DFT results

Compound & Symmetry & Functional & Result & experiment \\
\hline
MgBeSn2P4 & I-4 & DFT (r2SCAN) & refractive indices for light polarised (across c) 3.030; refractive indices for light polarised (along c) 3.037 & - \\
Ag4HfTe4 & I-42m & DFT (r2SCAN) & refractive indices for light polarised (across c) 2.801; refractive indices for light polarised (along c) 2.802 & - \\
ordered CdSe0.25S0.75 & Pmn21 & r2SCAN and r2SCAN+rVV10 & refractive indices for light polarised (along a) 2.366; refractive indices for light polarised (along b) 2.367; refractive indices for light polarised (along c) 2.385 & CdSe0.25S0.75 (alloy, P63mc): refractive index = 2.32 (film, transmission) \\
AgAlSnTe4 & I-4 & DFT (r2SCAN) & refractive indices for light polarised (across c) 3.089; refractive indices for light polarised (along c) 3.129 & - \\